Simulation summary

With a learned potential, harmonic, on a structure that the potential relaxed and DFT didn't, we obtain for BrClI (space group P-1) a MLIP ratio of the top to the bottom of the first phonon gap (1 if gapless) of 1.07, a zero-point vibrational energy (ZPVE) from a machine-learning interatomic potential of 20.3 meV/atom and a MLIP vibrational entropy S_vib at 298 K of 148.5 J/(mol K).
Calculations on GaGe3Si6 (space group I-4m2) with PBEsol, quasi-harmonic to first order, at constant pressure yield a constant-pressure heat capacity at 300 K calculated with PBEsol of 216 J/(mol K).
Calculations on diamond (carbon) (C) with PET-OMAD-S (machine-learned potential) yield a linear CTE α_avg (300 K) of 1.292 ×10⁻⁶ K⁻¹, a thermodynamic Grüneisen parameter γ_th at 300 K of 0.851, a heat capacity at 300 K under constant pressure of 6.540 J/(mol K) and an entropy S at T = 298.15 K of 2.518 J/(mol K). Experimentally, it has a linear thermal expansion coefficient of 1 10⁻⁶/K (diamond, below 500 C), a Grüneisen parameter of 1.1 (diamond, derived from expansion, compressibility and heat capacity), a heat capacity of 6.113 J/(mol K) (diamond, 298 K) and a standard entropy of 2.4 J/(mol K) (diamond, 298 K).
With PBEsol, quasi-harmonic to first order, at constant pressure, we obtain for half-Heusler BiNiZr a constant-pressure heat capacity at 300 K calculated with PBEsol of 75.3 J/(mol K).
With PBEsol, we obtain for GaInO2 (space group R-3m) a wavenumber of the lowest-lying optical phonon at the Brillouin zone centre (negative if imaginary) of 59.69 cm^-1, a linear CTE α_avg (300 K) of 9.309 ×10⁻⁶ K⁻¹, a CTE perpendicular to c at 300 K of 10.16 ×10⁻⁶ K⁻¹, a c-axis coefficient of thermal expansion (CTE) at 300 K of 7.605 ×10⁻⁶ K⁻¹, a thermodynamic Grüneisen parameter γ_th at 300 K of 1.492 and a heat capacity at 300 K under constant pressure of 82.60 J/(mol K).
Calculations on AlRuTi2 (space group P4/mmm) with PET-OMAD-S (machine-learned potential) yield a wavenumber of the lowest-lying optical phonon at the Brillouin zone centre (negative if imaginary) of 171.0 cm^-1, a linear CTE α_avg (300 K) of 11.57 ×10⁻⁶ K⁻¹, a thermodynamic Grüneisen parameter γ_th at 300 K of 2.020, a heat capacity at 300 K under constant pressure of 92.56 J/(mol K) and an entropy S at T = 298.15 K of 111.56 J/(mol K).
Calculations on Sb3Tb4 (space group I-43d) with PBEsol, quasi-harmonic to first order, at constant pressure, with the electrons' part, if any yield a constant-pressure heat capacity at 300 K calculated with PBEsol of 178.5 J/(mol K).
With PBEsol, harmonic, we obtain for Zr6OsBi2 (space group P-62m) (element: Os) an upper bound over lower bound of the lowest phononic bandgap from DFT-PBEsol (taken as 1 without a gap) of 1.13, a ZPE (PBEsol) of 24.0 meV/atom, a vibrational entropy at 298 K (PBEsol) of 356.4 J/(mol K), an Os-projected mean phonon frequency from PBEsol of 86 cm^-1, a mean force constant of Os (PBEsol) of 113 N/m and a 1D u_rms (Os, 0 K, PBEsol) of 0.0386 Å.
With a learned potential, harmonic, at constant volume, on a structure that the potential relaxed and DFT didn't, we obtain for TlBH4 (space group P42/nmc) a harmonic heat capacity at 298 K by a learned potential of 69.0 J/(mol K).
With r²SCAN+U, harmonic, we obtain for BiMn2O6 (space group P-31m) a high-to-low edge ratio of the lowest vibrational band gap in r2SCAN with a Hubbard U correction (1 if no gap exists) of 1.19, an E_ZPE (r²SCAN+U) of 70.6 meV/atom and a vibrational entropy at 298 K (r2SCAN+U) of 157.5 J/(mol K).
With a learned potential, harmonic, on a structure that the potential relaxed and DFT didn't, we obtain for ScGeH (space group Cmcm) (element: H) a MLIP ratio of the top to the bottom of the first phonon gap (1 if gapless) of 2.5, a zero-point vibrational energy (ZPVE) from a machine-learning interatomic potential of 78.1 meV/atom, a MLIP vibrational entropy S_vib at 298 K of 64.2 J/(mol K), an average vibrational frequency of H from a machine-learning potential of 896 cm^-1 and a 1D u_rms (H, 298 K, ML potential) of 0.149 Å.
Calculations on B4CoMo (space group P-6m2) with a learned potential, quasi-harmonic to first order, at constant pressure, on a structure that the potential relaxed and DFT didn't yield a heat capacity at constant pressure at 300 K by a learned potential of 99.0 J/(mol K).
With PBEsol, we obtain for ZnInGaSe4 (space group I-4) a linear CTE α_avg (300 K) of 8.271 ×10⁻⁶ K⁻¹, a thermodynamic Grüneisen parameter γ_th at 300 K of 0.615, a heat capacity at 300 K under constant pressure of 166.95 J/(mol K) and an entropy S at T = 298.15 K of 266.56 J/(mol K).
Calculations on rock-salt hafnium monocarbide (HfC) (space group Fm-3m) with PET-OMAD-S (machine-learned potential) yield a linear CTE α_avg (300 K) of 6.632 ×10⁻⁶ K⁻¹, a thermodynamic Grüneisen parameter γ_th at 300 K of 1.740, a heat capacity at 300 K under constant pressure of 38.74 J/(mol K) and an entropy S at T = 298.15 K of 41.60 J/(mol K). As measured, it has a linear thermal expansion coefficient of 6.4 10⁻⁶/K (cubic, 298 to 1273 K), a heat capacity of 34.43 J/(mol K) (298 K) and a standard entropy of 40.1 J/(mol K) (298 K).
Calculations on calcite-type indium orthoborate (InBO3) with PBEsol yield a wavenumber of the lowest-lying optical phonon at the Brillouin zone centre (negative if imaginary) of 149.5 cm^-1, a linear CTE α_avg (300 K) of 4.777 ×10⁻⁶ K⁻¹, a thermodynamic Grüneisen parameter γ_th at 300 K of 0.889, a heat capacity at 300 K under constant pressure of 81.05 J/(mol K) and an entropy S at T = 298.15 K of 78.70 J/(mol K).
Calculations on aluminium nitride (AlN) with PET-OMAD-S (machine-learned potential) yield a linear CTE α_avg (300 K) of 3.338 ×10⁻⁶ K⁻¹, a thermodynamic Grüneisen parameter γ_th at 300 K of 0.794, a heat capacity at 300 K under constant pressure of 30.80 J/(mol K) and an entropy S at T = 298.15 K of 21.14 J/(mol K). Measurements on AlN (P63mc) find a linear thermal expansion coefficient of 4 10⁻⁶/K (298 to 473 K), a heat capacity of 30.4 J/(mol K) (ceramic, 98-99.8% purity) and a standard entropy of 20.2 J/(mol K) (single crystal, 298 K).
With PBEsol, we obtain for MgAg (space group R-3m) a linear CTE α_avg (300 K) of 20.56 ×10⁻⁶ K⁻¹, a thermodynamic Grüneisen parameter γ_th at 300 K of 2.024, a heat capacity at 300 K under constant pressure of 49.42 J/(mol K) and an entropy S at T = 298.15 K of 75.86 J/(mol K). Experiment gives MgAg (Pm-3m) a heat capacity of 48.8 J/(mol K) (290 to 373 K, mean over 17-100 C). Experiment gives MgAg (Pm-3m) a linear thermal expansion coefficient of 21 10⁻⁶/K (293 K).
With PET-OMAD-S (machine-learned potential), we obtain for L12 Cu3Pt a wavenumber of the lowest-lying optical phonon at the Brillouin zone centre (negative if imaginary) of 134.4 cm^-1, a linear CTE α_avg (300 K) of 13.69 ×10⁻⁶ K⁻¹, a thermodynamic Grüneisen parameter γ_th at 300 K of 2.372, a heat capacity at 300 K under constant pressure of 97.64 J/(mol K) and an entropy S at T = 298.15 K of 139.68 J/(mol K).
Calculations on Mg3Sb2 (space group P-3m1) (at 3 GPa) with PET-OMAD-S (machine-learned potential) yield an entropy S at T = 298.15 K of 174.75 J/(mol K). As measured, Mg3Sb2 (P-3m1) at ambient pressure has a standard entropy of 136.7 J/(mol K) (298 K).
Calculations on BeLiSb (space group P6_3mc) (element: Sb) with PBEsol, harmonic yield an upper bound over lower bound of the lowest phononic bandgap from DFT-PBEsol (taken as 1 without a gap) of 1.46, a ZPE (PBEsol) of 50.2 meV/atom, a vibrational entropy at 298 K (PBEsol) of 73.8 J/(mol K), a Sb-projected mean phonon frequency from PBEsol of 120 cm^-1, a mean force constant of Sb (PBEsol) of 129 N/m and a 1D u_rms (Sb, 0 K, PBEsol) of 0.0365 Å.
With r²SCAN, harmonic, we obtain for BiKO6Sr3 (space group R-3c) (element: Sr) a ratio of upper to lower edge energy of the lowest-energy phonon gap with the r2SCAN meta-GGA (taken as 1 if gapless) of 1.03, a zero-point vibrational energy (ZPVE) from the r2SCAN meta-GGA of 47.6 meV/atom, a r2SCAN phonon entropy S_ph(298 K) of 288 J/(mol K), a strontium phonon band centre ω_av (r2SCAN) of 128 cm^-1, a strontium mean force constant ⟨F⟩ calculated with r2SCAN of 100 N/m and a single-axis r.m.s. atomic displacement √⟨u²⟩ of Sr at T = 0 K (r2SCAN meta-GGA) of 0.0417 Å.
With PET-OMAD-S (machine-learned potential), we obtain for α-ditantalum carbide (Ta2C) (space group P-3m1) (under 9 GPa) a wavenumber of the lowest-lying optical phonon at the Brillouin zone centre (negative if imaginary) of 124.1 cm^-1, a linear CTE α_avg (300 K) of 4.969 ×10⁻⁶ K⁻¹, a CTE perpendicular to c at 300 K of 5.408 ×10⁻⁶ K⁻¹, a c-axis coefficient of thermal expansion (CTE) at 300 K of 4.090 ×10⁻⁶ K⁻¹, a thermodynamic Grüneisen parameter γ_th at 300 K of 1.657 and a heat capacity at 300 K under constant pressure of 58.65 J/(mol K). Measurements on Ta2C (P-3m1) at ambient pressure find a linear thermal expansion coefficient of 7.8 10⁻⁶/K. Measurements on Ta2C (hexagonal, P-3m1) at ambient pressure find a heat capacity of 60.9 J/(mol K) (298 K).
Calculations on calcium boride (CaB6) (space group Pm-3m) with PBE yield a wavenumber of the lowest-lying optical phonon at the Brillouin zone centre (negative if imaginary) of 124.1 cm^-1, a linear CTE α_avg (300 K) of 5.732 ×10⁻⁶ K⁻¹, a thermodynamic Grüneisen parameter γ_th at 300 K of 1.175, a heat capacity at 300 K under constant pressure of 95.48 J/(mol K) and an entropy S at T = 298.15 K of 83.93 J/(mol K). Experimentally, it has a linear thermal expansion coefficient of 6.5 10⁻⁶/K (cubic, ceramic, 298 to 1273 K, indicative value) and a standard entropy of 18.47 cal/(mol K) (298 K).
Calculations on Ga3Li (space group Pm-3m) with PET-OMAD-S (machine-learned potential) yield a wavenumber of the lowest-lying optical phonon at the Brillouin zone centre (negative if imaginary) of 90.97 cm^-1, a linear CTE α_avg (300 K) of 37.65 ×10⁻⁶ K⁻¹, a thermodynamic Grüneisen parameter γ_th at 300 K of 2.979, a heat capacity at 300 K under constant pressure of 103.76 J/(mol K) and an entropy S at T = 298.15 K of 153.72 J/(mol K).
Calculations on LiF (space group Fm-3m) with PET-OMAD-S (machine-learned potential) yield a linear CTE α_avg (300 K) of 32.93 ×10⁻⁶ K⁻¹, a thermodynamic Grüneisen parameter γ_th at 300 K of 1.857, a heat capacity at 300 K under constant pressure of 42.96 J/(mol K) and an entropy S at T = 298.15 K of 36.16 J/(mol K). In experiments on LiF (Fm-3m), the linear thermal expansion coefficient is 33.9 10⁻⁶/K (rocksalt, 293 K), the Grüneisen parameter is 1.58 (NaCl structure, high-temperature limit), the heat capacity is 41.6 J/(mol K) (298 K) and the standard entropy is 8.6 cal/(mol K) (298 K).
With r²SCAN+rVV10, harmonic, at constant volume, we obtain for CsP2PtRb (space group Cmcm) (element: Rb) a r²SCAN-calculated harmonic lattice heat capacity C_v at 298 K of 117.0 J/(mol K).
Calculations on GeSi7 (space group R3m) with PET-OMAD-S (machine-learned potential) yield a wavenumber of the lowest-lying optical phonon at the Brillouin zone centre (negative if imaginary) of 70.24 cm^-1, a linear CTE α_avg (300 K) of 2.570 ×10⁻⁶ K⁻¹, a CTE perpendicular to c at 300 K of 2.833 ×10⁻⁶ K⁻¹, a c-axis coefficient of thermal expansion (CTE) at 300 K of 2.045 ×10⁻⁶ K⁻¹, a thermodynamic Grüneisen parameter γ_th at 300 K of 0.392 and a heat capacity at 300 K under constant pressure of 164.24 J/(mol K).
With PET-OMAD-S (machine-learned potential), we obtain for half-Heusler RuSbTa a linear CTE α_avg (300 K) of 4.559 ×10⁻⁶ K⁻¹, a thermodynamic Grüneisen parameter γ_th at 300 K of 1.222, a heat capacity at 300 K under constant pressure of 71.31 J/(mol K) and an entropy S at T = 298.15 K of 102.42 J/(mol K).
Calculations on AlCSm2Th (space group P4/mmm) with PET-OMat, quasi-harmonic to first order, at constant pressure, on a structure that the potential relaxed and DFT didn't yield a heat capacity at constant pressure at 300 K by a learned potential of 117.5 J/(mol K).
With r²SCAN+rVV10, harmonic, at constant volume, we obtain for F5H4NO2 (space group I-4) a r²SCAN-calculated harmonic lattice heat capacity C_v at 298 K of 185 J/(mol K).
Calculations on SrPa2O6 (space group P-3m1) with PBEsol, harmonic yield an upper bound over lower bound of the lowest phononic bandgap from DFT-PBEsol (taken as 1 without a gap) of 1.05, a ZPE (PBEsol) of 58.1 meV/atom and a vibrational entropy at 298 K (PBEsol) of 196.2 J/(mol K).
Calculations on B1 yttrium mononitride (YN) with PBEsol yield a linear CTE α_avg (300 K) of 8.233 ×10⁻⁶ K⁻¹, a thermodynamic Grüneisen parameter γ_th at 300 K of 1.754, a heat capacity at 300 K under constant pressure of 42.08 J/(mol K) and an entropy S at T = 298.15 K of 41.92 J/(mol K). When it is measured, the heat capacity is 39.3 J/(mol K) (298 K) and the standard entropy is 37.67 J/(mol K) (298 K).